## TiReS3Se in R3m, #160
HSE06+D3(BJ) results
calculated bandgap energy: 0.00 eV

## Ga2SnI8 in C2/m, #12
HSE06 hybrid DFT results
calculated bandgap energy: 2.53 eV

## cubic Ba2BiTaO6 in Fm-3m, at 2.5 GPa
HSE06 hybrid DFT results
calculated bandgap energy: 3.65 eV
experimental value: Ba2BiTaO6 (R-3): band gap 3.2 eV (film, 40 nm, optical absorption)

## CsMgPdF6 in Imma, #74
HSE06 hybrid DFT results
calculated bandgap energy: 2.75 eV